Simulation summary

r²SCAN run on zincblende InSb in F-43m finished: volume = 35 Å³/atom; vs lab value: volume 34.12 Å³/atom (diffraction)
r²SCAN run on Mg5CdZn4Sn2 in I4/mmm, +2.4% biaxial strain in the (001) plane, other dimensions held finished: calculated band gap = 0.0 eV
r²SCAN+U run on Cu2FeO4 in Imma finished: elastic constant (C44) = 71.6 GPa, elastic constant (C55) = 67.3 GPa, elastic constant (C66) = 65.2 GPa
vdW-DF3-opt1 run on Pt2S2SeTe in Pm, applied [010]–[100] shear of +2.25% finished: calculated band gap = 0.0 eV
r²SCAN + SOC run on GaTaF6 in Fm-3m, electron transport (remark: The electrons are so heavy that they may hop rather than move in bands, which the calculation assumes) finished: Seebeck coefficient at 600 K (doping 1e+18 per cm³) = -824 μV/K, Seebeck coefficient at 600 K (doping 1e+19 per cm³) = -626 μV/K, Seebeck coefficient at 600 K (doping 1e+20 per cm³) = -427 μV/K, Seebeck coefficient at 600 K (doping 1e+21 per cm³) = -226 μV/K
PBEsol run on Ca4SeS2Te in Pmmm finished: static dielectric constant = 15
r²SCAN run on Bi2Te3O10 in C2/c, -2.25% biaxial strain in the (001) plane finished: mean electron effective mass = 2.13 m_e
r²SCAN run on YScAsSe in R3m finished: bulk modulus = 82 GPa
r²SCAN run on K2(BF4)F2 in Cm finished: hole mass (along a) = 18 m_e, hole mass (along b) = 42 m_e
r²SCAN run on Sr4MgIn in P4/mmm finished: permittivity at 633 nm (ε1) = -7.0, permittivity at 633 nm (ε2) = 5.8
MACE-MPA-0 (machine-learned potential) run on SiPdGe in P-62m finished: lowest optical phonon at the zone centre (negative if imaginary) = -113.0 cm⁻¹
r²SCAN run on CsGa3 in I-4m2 finished: hole mass (in the ab plane) = 0.17 m_e, hole mass (along c) = 0.80 m_e
r²SCAN+U+rVV10 run on Cs3Fe2Cl9 in P-3m1 finished: largest spin moment within a sphere = 3.98 μB; vs lab value: Cs3Fe2Cl9 (P63/mmc): ordered moment 4.23 μB (for Fe, at 1.6 K, by neutron diffraction, on a powder)
r²SCAN+rVV10 run on C14H14N2O4 in P-1 finished: formation energy = -0.3 eV/atom
r²SCAN run on RhSn2 in Cmce, at 300 K finished: frequency below which heat is carried (50%) = 52 cm-1, frequency below which heat is carried (90%) = 124 cm-1
r²SCAN run on Zr2Rh5Pt in Pbam finished: states at the Fermi level = 0.64 per eV per atom
r²SCAN run on WPt2 (010) in Immm finished: work function = 5.5 eV
r²SCAN run on (101)-oriented TiSi contact on (001)-oriented silicon, with tellurium substituted for silicon at the interface, at a coverage of 1.69 × 10¹⁴ atoms cm⁻² (remark: a nearly equal site gives another shift; a lone dopant may differ; an idealized interface; this method failed its lab check) finished: electron barrier = 0.40 eV, hole barrier = 0.38 eV
r²SCAN+rVV10 run on Tl6SeI4 in P4/mnc finished: vibrational free energy (50 K) = 6 meV/atom, vibrational free energy (100 K) = -8 meV/atom, vibrational free energy (200 K) = -53 meV/atom, vibrational free energy (298 K) = -110 meV/atom, vibrational free energy (600 K) = -331 meV/atom, vibrational free energy (1000 K) = -684 meV/atom
r²SCAN run on CaPtAuGe2 in P4/nmm finished: bulk modulus = 105 GPa
LAK run on NaAsSe2 in R3m finished: volume = 24 Å³/atom; vs lab value: NaAsSe2 (Pc): volume 25.47 Å³/atom (100 K, diffraction)
r²SCAN+rVV10 run on NbOF3 in Aem2 (remark: without LO-TO splitting) finished: highest zone-center phonon frequency = 960 cm-1
TPSS run on SnGe11 in Pmm2, V_{Ge}^0 (site 3 of 7), 24-atom supercell finished: density of states within about 0.4 eV of the Fermi level = 0.196 states/eV per atom
r²SCAN+rVV10 run on MoC(10-10) (P-6m2) deposited on As2Te3(100) (C2/m) finished: shortest distance across = 1.88 Å, interface dipole = 0.81 eV